Values from experiment

Experiment gives CsYbSe2 (hexagonal delafossite-type, AA stacking, P63/mmc, Z = 2, single crystal, 100 K, single-crystal X-ray diffraction) a unit cell volume of 245.8 Å³.
Experiments find that SrHBr (PbFCl type, P4/nmm, 6 atoms per cell) has a unit cell volume of 131.9 Å³.
Experiment gives LuAl8Fe4 (I4/mmm, Z = 2, diffraction) a unit cell volume of 384 Å³.
Experiments find that GdClH (ZrBr type, R-3m, hexagonal axes, Z = 6) has a unit cell volume of 348.3 Å³.
Experiments find that Ba4NaB3N6 (Im-3m, 28 atoms per cell, diffraction) has a unit cell volume of 496.2 Å³.
Experiments find that Tm2Ru2O7 (Fd-3m, Z = 8, X-ray diffraction) has a unit cell volume of 1029 Å³.
Experiments find that CsMnGa2P3H4O14 (C2/c, Z = 4, 296 K, diffraction) has a unit cell volume of 1182 Å³.
Experiments find that CeMg (Pm-3m, Z = 1, diffraction) has a unit cell volume of 59.23 Å³.
Experiments find that RbNa3SnO4 (I41/a, 144 atoms per cell, diffraction) has a unit cell volume of 2474 Å³.
Experiments find that GdCo5 (P6/mmm, Z = 1) has a unit cell volume of 85.19 Å³.
Experiment gives ZrN (NaCl type (B1), Fm-3m, Z = 4) a unit cell volume of 98.61 Å³.
Experiment gives CdH4C3SIN3 (P21/c, 52 atoms per cell, 296 K, diffraction) a unit cell volume of 821.4 Å³.
Experiment gives Zr2Ni (I4/mcm, Z = 4) a unit cell volume of 219.9 Å³.
Experiments find that Pu2C3 (body-centred cubic, I-43d, 40 atoms per cell, C-poor composition) has a unit cell volume of 536.5 Å³.
Experiments find that CeAsSe (Pnma, Z = 8, 295 K, diffraction) has a unit cell volume of 595.7 Å³.
Experiments find that Ac2O3 (P-3m1, Z = 1, diffraction) has a unit cell volume of 90.82 Å³.
Experiments find that Cs2CeCl6 (P-3m1, Z = 1, diffraction) has a unit cell volume of 292.3 Å³.
Experiment gives In2PO5 (P-1, Z = 2, diffraction) a unit cell volume of 196.5 Å³.
Experiment gives V (Im-3m, 2 atoms per cell, diffraction) a unit cell volume of 27.64 Å³.
Experiment gives C8H9N2O (P-1, 40 atoms per cell, 296 K, diffraction) a unit cell volume of 364.2 Å³.
Experiments find that Hg2Cl2 (β, I4/mmm, Z = 2) has a unit cell volume of 219.2 Å³.
Experiment gives Be2Ta (C15, Fd-3m, 24 atoms per cell) a unit cell volume of 275.5 Å³.
Experiments find that C9H7F2INS (P-1, 42 atoms per cell, 180 K, diffraction) has a unit cell volume of 547.8 Å³.
Experiments find that NaBrO3 (P213, Z = 4, 303 K, X-ray diffraction) has a unit cell volume of 301.8 Å³.
Experiments find that WS2 (3R, R3m, hexagonal axes, Z = 3) has a unit cell volume of 159.7 Å³.
Experiment gives Cs4MnAs2S8 (P-1, Z = 2, 293 K, diffraction) a unit cell volume of 965.6 Å³.
Experiment gives InSb (zinc blende, F-43m, Z = 4, principal phase of zone-levelled In-Sb-Te ingot, X-ray diffraction) a unit cell volume of 270.8 Å³.
Experiments find that CaSi2 (C12 (CaSi2 type), R-3m, 18 atoms per cell, hexagonal axes) has a unit cell volume of 396.3 Å³.
Experiments find that KCa4B3O9 (Ama2, 68 atoms per cell, 295 K, diffraction) has a unit cell volume of 798.5 Å³.
Experiment gives Lu2O3 (Ia-3, 80 atoms per cell, diffraction) a unit cell volume of 1124 Å³.
Experiment gives MnTe (P63/mmc, 4 atoms per cell, 300 K, diffraction) a unit cell volume of 102.8 Å³.
Experiment gives TaNi2 (I4/mmm, 6 atoms per cell, diffraction) a unit cell volume of 79.39 Å³.